intermetallic La9In2Al (P4/mmm, No. 123) by r²SCAN -> cell volume per atom 32.2 A^3/atom
tantalum cobalt germanide TaCoGe2 (P4/nmm, No. 129) by SevenNet-0 (machine-learned potential) -> cell volume per atom 14.9 A^3/atom
AcPO4 (P21/c, No. 14) by r²SCAN -> cell volume per atom 13.8 A^3/atom
intermetallic La2Pd3Zn2 (Cmcm, No. 63) by r²SCAN -> cell volume per atom 21.0 A^3/atom
intermetallic Hf2ZrIn3 (Cmmm, No. 65) by r²SCAN -> cell volume per atom 21.5 A^3/atom
InAlAs2 (P3m1) by HSE -> cell volume per atom 25.6 A^3/atom
radium gallium nitride Ra3GaN3 (P63/m, No. 176) by r²SCAN -> cell volume per atom 25.2 A^3/atom
Ag2CuGaS4 (I-4) by r²SCAN -> cell volume per atom 20.6 A^3/atom
Pd2AsTe (P-6m2, No. 187) by MACE-MPA-0 (machine-learned potential) -> cell volume per atom 20.1 A^3/atom
intermetallic Y5CoHg4 (P4/mmm, No. 123), at 2 GPa by HSE -> cell volume per atom 24.0 A^3/atom
WCrVMnO8 (Cmm2, No. 35) by SevenNet-l3i5 (machine-learned potential) -> cell volume per atom 11.0 A^3/atom
Pt5In (P-62m), +1.6% biaxial strain in the (0001) plane by vdW-DF-cx -> cell volume per atom 16.1 A^3/atom
hafnium tantalum tungsten nitride HfTaWN3 (P3m1, No. 156) by PET-OMAD-S (machine-learned potential) -> cell volume per atom 10.6 A^3/atom
intermetallic TaIr5 (C2/m, No. 12) by GGA-PBEsol -> cell volume per atom 14.5 A^3/atom
Zr3GeO8 (I-42m, No. 121) by HSE -> cell volume per atom 10.9 A^3/atom [experimental value: volume = 10.91 Å³/atom (diffraction)]
Ca10As2S7 (Cmc21, No. 36) by r²SCAN -> cell volume per atom 24.6 A^3/atom
Ta3FeCo7Sn (R3m) by GGA-PBEsol -> cell volume per atom 12.4 A^3/atom
Sr4Ta2O9 (P63/m) by r²SCAN -> cell volume per atom 15.7 A^3/atom
ZrTa2WC4 (C2/m) by GGA-PBEsol -> cell volume per atom 11.1 A^3/atom
nickel aluminum phosphide Ni12AlP3 (P4/mmm, No. 123), at 3 GPa by r²SCAN -> cell volume per atom 10.3 A^3/atom
lanthanum chromium hydride LaCrH6 (R-3m, No. 166) by r²SCANh -> cell volume per atom 9.6 A^3/atom
calcium tantalum nitride CaTa2N4 (Cmcm, No. 63) by r²SCAN -> cell volume per atom 11.9 A^3/atom
calcium iron oxide Ca2FeO4 (Cmce, No. 64) by r²SCAN+U -> cell volume per atom 11.9 A^3/atom
V3C (Pnma) by r²SCAN -> cell volume per atom 10.9 A^3/atom
SrAgInSn2 (I-4m2) by r²SCAN -> cell volume per atom 28.1 A^3/atom
yttrium ruthenium silicide YRu2Si2 (I4/mmm, No. 139) by r²SCAN -> cell volume per atom 16.6 A^3/atom
Ca2Fe2O4BrCl (Cm) by GGA-PBEsol -> cell volume per atom 16.1 A^3/atom
Mg2Ga2PN5 (P21) by r²SCAN+rVV10 -> cell volume per atom 11.0 A^3/atom
intermetallic YScMg6 (P4/mmm, No. 123) by r²SCAN -> cell volume per atom 23.5 A^3/atom
intermetallic TaRu (P4/nmm, No. 129) by r²SCAN -> cell volume per atom 16.0 A^3/atom [experimental value: TaRu (P4/mmm): volume = 15.37 Å³/atom (diffraction)]
Zn15MoO16 (Cm) by r²SCAN -> cell volume per atom 12.1 A^3/atom
CdO (Fm-3m) by DFT-LDA -> cell volume per atom 12.6 A^3/atom [experimental value: volume = 12.95 Å³/atom (diffraction)]